compound  symmetry  system  method  remark  result  experiment
AuO  P42/mmc, #131  -  BLYP  -  lowest ω_opt(Γ) (< 0 if imaginary) 100.7 cm-1  -
27R-SiC  -  -  PBEsol  -  lowest ω_opt(Γ) (< 0 if imaginary) 98.39 cm-1; relative permittivity εr (electronic contribution, averaged over directions) 7.191; static refractive index n(0) averaged over directions 2.682; optical birefringence (extraordinary minus ordinary) 0.054  SiC (6-layer polytype, P63mc): size of the birefringence 0.043 (at 589 nm, Thibault's sodium-light value); SiC (α): electronic permittivity 6.7 (from n squared); SiC (α, wurtzite, P63mc): refractive index 2.65 (300 K)
Cu8NbTaTi2  C2/m, #12  +2% (010) biaxial strain, out-of-plane dimension fixed  PET-OMAD-S (machine-learned potential)  -  lowest ω_opt(Γ) (< 0 if imaginary) 75.43 cm-1  -
NaCl2F  P4/mmm, #123  -  r2SCAN  -  lowest ω_opt(Γ) (< 0 if imaginary) 58.42 cm-1; relative permittivity εr (electronic contribution, averaged over directions) 2.816; static refractive index n(0) averaged over directions 1.678; optical birefringence (extraordinary minus ordinary) 0.609  -
C6HBr2N3O6  C2  at 4.5 GPa  PET-MAD-S 1.6+D3(BJ) (machine-learned potential)  -  lowest ω_opt(Γ) (< 0 if imaginary) 46.41 cm-1  -
Zr2N2O  I4/mmm, #139  -  LDA  -  lowest ω_opt(Γ) (< 0 if imaginary) 164.2 cm-1  -
Ge2Si2C  R3m  -1.2% biaxial strain in the (0001) plane  PBEsol  -  lowest ω_opt(Γ) (< 0 if imaginary) 39.59 cm-1  -
AuAgPd2  P2/m, #10  -  HISS  -  lowest ω_opt(Γ) (< 0 if imaginary) 77.01 cm-1  -
SbBr3  P-1, #2  2 GPa  rVV10  -  lowest ω_opt(Γ) (< 0 if imaginary) 33.98 cm-1  -
Sn2RbCsF6  Pm, #6  lattice parameters set to CsRbGe2F6 values  HSE06  -  lowest ω_opt(Γ) (< 0 if imaginary) 34.06 cm-1  -
Ti2HfSiC4  P3m1, #156  (0001) in-plane biaxial strain of -0.8%  PBEsol  -  lowest ω_opt(Γ) (< 0 if imaginary) 67.20 cm-1  -
KZn2InSe4  I222  -  PET-OMat-S+D3(BJ) (machine-learned potential)  -  lowest ω_opt(Γ) (< 0 if imaginary) -55.15 cm-1  -
GeSe  R-3m  -  r2SCAN+rVV10  -  lowest ω_opt(Γ) (< 0 if imaginary) 69.24 cm-1  -
NiAs-type IrSn  P63/mmc  -  BEEF-vdW  -  lowest ω_opt(Γ) (< 0 if imaginary) 94.28 cm-1  -
wurtzite BeS  -  (11-20) in-plane biaxial strain of -1.5%  PBEsol  -  lowest ω_opt(Γ) (< 0 if imaginary) 153.3 cm-1  -
Pb2Tl2KCs  P4mm, #99  -  LDA  -  lowest ω_opt(Γ) (< 0 if imaginary) 32.78 cm-1  -
GaInY4N6  P2/m, #10  -  PBEsol  -  lowest ω_opt(Γ) (< 0 if imaginary) -27.89 cm-1  -
Sn2CaAs  P4/mmm, #123  lattice parameters set to CaSn2Sb values  MACE-MPA-0 (machine-learned potential)  -  lowest ω_opt(Γ) (< 0 if imaginary) -84.43 cm-1  -
rocksalt YN  -  (001) in-plane biaxial strain of +1%  r2SCAN  -  lowest ω_opt(Γ) (< 0 if imaginary) 163.5 cm-1  -
2H-NbS2  P63/mmc  +6.75% shear strain between [1-100] and [0001]  GFN1-xTB (tight binding)  -  lowest ω_opt(Γ) (< 0 if imaginary) 34.60 cm-1  -
Fe3Ge  Fm-3m  -  HISS  doubtful: the run may have ended in a false, metastable or unconverged electronic or spin state  lowest ω_opt(Γ) (< 0 if imaginary) 163.8 cm-1  -
AlBN2  P-4m2, #115  -  PBEsol  -  lowest ω_opt(Γ) (< 0 if imaginary) 423.4 cm-1; direction-averaged lattice contribution to the thermal conductivity at 300 K 112.4 W m-1 K-1; κ_lat ⊥ c at 300 K 120.6 W m-1 K-1; mean κ_lat of the monoisotopic crystal at T = 300 K 115.1 W m-1 K-1  -
HfBa6O8  Fm-3m, #225  -  PBEsol  -  lowest ω_opt(Γ) (< 0 if imaginary) 23.17 cm-1; direction-averaged lattice contribution to the thermal conductivity at 300 K 1.707 W m-1 K-1; mean κ_lat of the monoisotopic crystal at T = 300 K 1.709 W m-1 K-1  -
GaCoZr4  P4/mcc, #124  -  PBEsol  -  lowest ω_opt(Γ) (< 0 if imaginary) 59.85 cm-1  -
Zr3SSe5  P3m1, #156  -  rVV10  -  lowest ω_opt(Γ) (< 0 if imaginary) 21.41 cm-1  -
AuYBaTe3  P21/m, #11  -  PBEsol  -  lowest ω_opt(Γ) (< 0 if imaginary) 21.74 cm-1  -
Cd3Hg3Se5Te  P3m1  -  Stillinger-Weber (force field)  -  lowest ω_opt(Γ) (< 0 if imaginary) 24.90 cm-1  -
CdPdPt  C2/m, #12  -  r2SCAN  -  lowest ω_opt(Γ) (< 0 if imaginary) 83.67 cm-1  -
TaNbAs4  Cm  -3% uniaxial strain along [001]  GAM  -  lowest ω_opt(Γ) (< 0 if imaginary) 116.6 cm-1  -
Au2N2C2SO  Pm  on the lattice of Ag2N2C2SO  r2SCAN+D3(BJ)  -  lowest ω_opt(Γ) (< 0 if imaginary) 59.49 cm-1  -
Rb2K2CdSb2  R-3m  -  r2SCAN  -  lowest ω_opt(Γ) (< 0 if imaginary) 24.92 cm-1; direction-averaged lattice contribution to the thermal conductivity at 300 K 0.696 W m-1 K-1; κ_lat ⊥ c at 300 K 0.735 W m-1 K-1; lattice thermal conductivity parallel to c (300 K) 0.617 W m-1 K-1; mean κ_lat of the monoisotopic crystal at T = 300 K 0.697 W m-1 K-1  -
HfSeH2  R3m  -2.25% biaxial strain in the (0001) plane, other dimensions held  HSE06  -  lowest ω_opt(Γ) (< 0 if imaginary) 181.6 cm-1  -